yttrium tantalate (I41/amd) by PBE -> elastic Debye temperature 341.7 K
beta-magnesium silicide, -1.6% (001) biaxial strain by PBEsol -> elastic Debye temperature 584.9 K [lab value: unstrained Mg2Si (Fm-3m): Debye temperature = 578 K (from elastic constants, from measured elastic constants)]
W2GeSi (P-6m2) by PBEsol -> elastic Debye temperature 403.6 K
calcium antimonide (P-3m1) by PBEsol -> elastic Debye temperature 219.6 K
Ca4S3O (Pm-3m) by revPBE+D3(BJ) -> elastic Debye temperature 499.7 K
Ag2CuAl (P3m1) by r2SCAN -> elastic Debye temperature 279.8 K